[MGGAC] AlGaS3 [Pmm2], on the lattice of AlGaSe3: calculated E_gap = 2.52 eV
[r²SCAN] Tl3Pb4 [I4/mmm, #139]: calculated E_gap = 0.00 eV
[HSE] In4Bi [P-3m1, #164]: calculated E_gap = 0.00 eV
[GW (G0W0@r2SCAN)] O3-type sodium chromium disulfide: calculated E_gap = 2.75 eV
[HSE] C13H18N4S [P-1]: calculated E_gap = 4.71 eV
[HISS] Ti2AlSb3 [P-4m2]: calculated E_gap = 0.00 eV
[optB86b-vdW] SbAsTe3 [C2/m, #12]: calculated E_gap = 0.00 eV
[HSE] Ba3Er2O5Cl2 [I4/mmm, #139] (remark: 4f levels left out): calculated E_gap = 5.22 eV
[HSE] Ca5Ag4Zn, (101) film, t_film ≈ 7 Å, surface ∥ parent {510}_cubic, outermost Ag → Li: calculated E_gap = 0.00 eV
[r²SCAN] HfB [Cmcm]: calculated E_gap = 0.00 eV; vs experiment: HfB (cubic, Fm-3m): band gap 0 eV (a metal, no gap)
[HSE] MgMnTe2 [P-4m2, #115]: calculated E_gap = 3.26 eV
[r²SCAN] Ti8W2Os7Si2 [I4/mmm, #139]: calculated E_gap = 0.00 eV
[HSE] PdAu2InSb [P3m1, #156]: calculated E_gap = 0.00 eV
[TM] cubic perovskite SrNbO3, ε_biax = -0.8% in the (111) plane: calculated E_gap = 0.00 eV
[HSE] CoRh5Ir2 [I4/mmm, #139]: calculated E_gap = 0.00 eV
[r2SCAN+rVV10] CsRbAgCl4 [Cmcm, #63]: calculated E_gap = 0.00 eV
[HSE] Al9CrO12(BO3)2 [P1, #1]: calculated E_gap = 5.60 eV
[HSE] Na2La(CO3)(PO4) [P21/m]: calculated E_gap = 6.03 eV
[r²SCAN] La6ScGe2S14 [P3]: calculated E_gap = 0.00 eV
[r²SCAN] Sr2YTaO6 [C2/m]: calculated E_gap = 4.34 eV; vs experiment: Sr2YTaO6 (P21/c): band gap 4.7 eV (powder, diffuse reflectance)
[HSE] aluminum niobate [Cmmm, #65], ε_[100] = -3%, uniaxial: calculated E_gap = 3.18 eV
[r²SCAN] LaPdF6 [Fm-3m, #225]: calculated E_gap = 0.43 eV
[HSE] Zr2W2C3 [R-3m, #166]: calculated E_gap = 0.00 eV
[HSE] PbTcO4I [C2/m, #12]: calculated E_gap = 1.88 eV